wurtzite InN (P63mc), +1.2% biaxial strain in the (0001) plane / GFN1-xTB (tight binding) / volume 17.7 Å³/atom; vs experiment: unstrained InN (P63mc): volume 15.39 Å³/atom (diffraction)
GaBP2 (No. 115) / PET-OMat-S (machine-learned potential) (remark: without LO-TO splitting) / highest zone-center phonon frequency 660 cm-1
Tl3CrS4 (I-43m) / r2SCAN+rVV10 (remark: the magnetic order is undecided) / largest atomic moment 1.28 μB / magnetisation 0.06 T / size of the spin polarisation at Fermi level 100 % / lead of parallel spins over the best other order 2 meV per magnetic atom
CrSeBr (No. 38) / r2SCAN+rVV10 (remark: the magnetic order is undecided) / net magnetic moment 0.00 μB/atom
TlInTeS (No. 160) / r2SCAN meta-GGA / volume 28.6 Å³/atom
SiSBr2 (No. 14) / r2SCAN+D4 / density 3.01 g/cm³ / energy above competing phases 7 meV/atom; vs experiment: SiSBr2 (phase not stated): density 2.945 g/cm³ (orthorhombic, X-ray density)
Ti2SiGe, (010)-oriented slab, thickness: approx. 7 Å, indexing: ordered cell / r2SCAN meta-GGA / computed band gap 0.00 eV
TiF2 (titanium fluoride) (No. 136), transition: Curie / r2SCAN+U fit to orders / Curie-Weiss temperature by the fit to orders 15 K
K2TiOF4 (No. 99) / r2SCAN+rVV10 / density 2.78 g/cm³ / energy above competing phases 40 meV/atom / cohesive energy 5.04 eV/atom
Be4AlC3 (beryllium aluminum carbide) (No. 166) / r2SCAN meta-GGA / formation energy -0.12 eV/atom
Li3ReO5 (lithium rhenium oxide) (No. 2) / r2SCAN meta-GGA / density 5.39 g/cm³ / energy above competing phases 55 meV/atom / cohesive energy 4.98 eV/atom
Ag2IrNbS4 (R3m) / r2SCAN+rVV10 / formation energy -0.64 eV/atom